{"compound": "K2MnTe2", "space_group": "Ibam", "method": "r2SCAN+rVV10", "elastic stiffness C11 [GPa]": 29.9, "elastic stiffness C12 [GPa]": 15.8, "elastic stiffness C13 [GPa]": 13.4, "elastic stiffness C22 [GPa]": 38.0, "elastic stiffness C23 [GPa]": 8.0, "elastic stiffness C33 [GPa]": 43.9}
{"compound": "Ca5Ge2P6", "space_group": "Pbam", "method": "r2SCAN meta-GGA", "one-dimensional r.m.s. amplitude of vibration of calcium atoms at 0 K [Å]": 0.053, "one-dimensional r.m.s. amplitude of vibration of germanium atoms at 0 K [Å]": 0.041, "one-dimensional r.m.s. amplitude of vibration of phosphorus atoms at 0 K [Å]": 0.052}
{"compound": "SrYAg2", "space_group": "Amm2", "method": "r2SCAN meta-GGA", "unscreened free-electron (Drude) plasma energy [eV]": 3.59, "minimum unscreened ħω_p over polarizations [eV]": 3.06, "lowest volume plasmon energy E_p [eV]": 10.34, "−ε_1/ε_2 at 633 nm": 0.86, "solar absorptance α_s (opaque) [%]": 36, "light transmittance τ_v of a 10 nm layer [%]": 45}
{"compound": "SrAl2C2", "space_group": "P-3m1", "system": "+0.8% biaxial strain in the (0001) plane", "method": "PET-OMat-S (machine-learned potential)", "total energy per atom referenced to zero strain [meV/atom]": 1.567, "average of the two in-plane principal stresses (tension taken as positive) [GPa]": 2.118}
{"compound": "SrS3", "space_group": "Aea2", "method": "r2SCAN+D3(BJ)", "lowest zone-centre optic mode frequency (negative when imaginary) [cm⁻¹]": 40.18}
{"compound": "InGaS2Se", "space_group": "Cmc21", "system": "-2.25% uniaxial strain along [010], other dimensions held", "method": "r2SCAN+D3(BJ)", "lowest zone-centre optic mode frequency (negative when imaginary) [cm⁻¹]": 42.31}
{"compound": "ScCr2Ge2", "space_group": "I4/mmm", "method": "rMS-RPBEl", "DOS within ~0.2 eV of E_F [states/eV per atom]": 0.437, "largest atomic spin magnetic moment [μB]": 2.958}
{"compound": "C26H26Br2N2S3", "space_group": "P-1", "method": "rVV10", "a-axis lattice constant [Å]": 8.482, "unit cell dimension b [Å]": 12.88, "c-axis lattice parameter [Å]": 13.09, "density [g cm⁻³]": 1.660, "average distance from each atom to its closest neighbor [Å]": 1.212, "experiment": "a = 8.798, b = 13.21, c = 13.288 Å (298 K, X-ray diffraction, on the paper's own axes)"}
{"compound": "CrMn2AlC", "space_group": "P4/mmm", "method": "r2SCAN meta-GGA", "Drude plasma frequency [eV]": 2.64, "root mean square (RMS) electron velocity on the Fermi surface [×10⁵ m/s]": 2.79, "ρλ [×10⁻¹⁶ Ω m²]": 21.0, "lowest plasma frequency ω_p [eV]": 2.57, "maximum plasma energy ħω_p [eV]": 2.78, "product of bulk resistivity and mean free path (ρ_0λ) along the optimal axis [×10⁻¹⁶ Ω m²]": 18.1}
{"compound": "NiCoCr4S8(3 1 0) surface", "space_group": "F-43m", "system": "half a plane of S termination above Cr (out of NiCoCr2), half a plane of S, half a plane of Cr2S4, half a plane of S, NiCoCr (out of NiCoCr2), half a plane of S and Cr2S4", "method": "r2SCAN meta-GGA", "vacuum work function [eV]": 5.6}
{"compound": "Rb3NI", "space_group": "P-1", "method": "r2SCAN+rVV10", "calculated E_gap [eV]": 0.0}
{"compound": "Fr2TlGaF6", "space_group": "Fm-3m", "method": "r2SCAN shifted to the HSE06 gap", "direct absorption onset at α = 10 μm⁻¹ [eV]": 6.56, "α_direct at λ = 589 nm [per μm]": 0.00, "limiting efficiency of a 0.5-micrometre-thick solar cell based on the direct absorption spectrum [%]": 0.0}
{"compound": "Rb2(N3)I", "space_group": "P4/mbm", "method": "r2SCAN+rVV10", "modulus of elasticity in shear [GPa]": 11.9, "modulus of elasticity [GPa]": 29.7, "lateral contraction ratio ν": 0.25, "density [g cm⁻³]": 3.68, "bulk modulus −V(∂P/∂V) [GPa]": 19.4, "universal elastic anisotropy index": 0.06}
{"compound": "CdSn2O2Br2", "space_group": "C2/m", "method": "r2SCAN+rVV10", "valence-band hole effective mass at an angle of 13° to a [m_e]": 0.70, "effective mass of holes at 13° to the ab-plane normal [m_e]": 1.8, "b-axis hole effective mass [m_e]": 3.1}
{"compound": "Im-3m Nb(110) on a P2_1/c LaVO4(001) substrate, lattice match 3", "method": "r2SCAN+rVV10 with HSE06 band edges", "remark": "this method failed a lab check: a barrier's change between two metals on one substrate", "Schottky barrier height for electrons [eV]": 0.874, "Schottky barrier height for holes [eV]": 4.24}
{"compound": "ordered Cd0.8Zn0.2S", "space_group": "R3m", "system": "H interstitial (H_i)", "method": "DD-RSH-CAM", "trap level E_t − E_v (+1/-1) [eV]": 2.42, "trap depth E_c − E_t (+1/-1) [eV]": 0.36}
{"compound": "Fe3Ni4", "space_group": "I4/mmm", "method": "r2SCAN meta-GGA", "electronic density of states at the Fermi level N(E_F) [per eV per atom]": 0.75}
{"compound": "amorphous As22Ge15Se44Te19", "method": "r2SCAN with HSE06's shift", "remark": "a learned potential made the glass; this method failed a lab check: Tauc gap, between like materials", "calculated Tauc gap energy E_T [eV]": 1.236}
{"compound": "KCuZrF7", "space_group": "Cmcm", "method": "HSE06 hybrid DFT", "calculated direct gap E_g^dir [eV]": 5.03}
{"compound": "Ba4SnO6", "space_group": "R-3c", "method": "r2SCAN meta-GGA", "bulk modulus K [GPa]": 84}
{"compound": "NaCo2As3O10", "space_group": "P-1", "method": "r2SCAN+U", "elastic stiffness C45 [GPa]": 5.4, "elastic stiffness C46 [GPa]": 7.2, "elastic stiffness C56 [GPa]": -2.2}
{"compound": "ordered In0.25Al0.75As", "space_group": "P-43m", "method": "r2SCAN meta-GGA", "EFG asymmetry parameter η at the As site": 0.00, "modulus of the arsenic nuclear quadrupole coupling e²Qq/h [MHz]": 17.7, "highest NQR transition frequency for As [MHz]": 8.87}
{"compound": "C5H11MnNO6", "space_group": "Cc", "method": "r2SCAN+U+rVV10 shifted to the HSE06 gap", "zero-frequency electronic refractive index": 1.56, "electronic contribution to the dielectric constant": 2.43, "real part of the complex refractive index at 589 nm": 1.57, "zero-frequency electronic birefringence Δn(0)": 0.051, "589 nm birefringence": 0.053, "V-number": 56}
{"compound": "paraelectric LiNbO3", "method": "r2SCAN meta-GGA", "remark": "has imaginary modes", "electronic contribution to the dielectric constant": 5.73, "refraction index": 2.39, "birefringence Δn": 0.119, "normal-incidence reflectance below the band gap": 0.169, "α_e [Å³ per formula unit]": 7.76, "maximum polar-mode LO frequency ω_LO [cm⁻¹]": 839, "experiment": "LiNbO3 (R3c): electronic permittivity = 4.5 (single crystal, at 1060 nm, square of refractive index at 1.06 um), refractive index = 2.2 (at 1550 nm), size of the birefringence = 0.09 (single crystal, at 589 nm)"}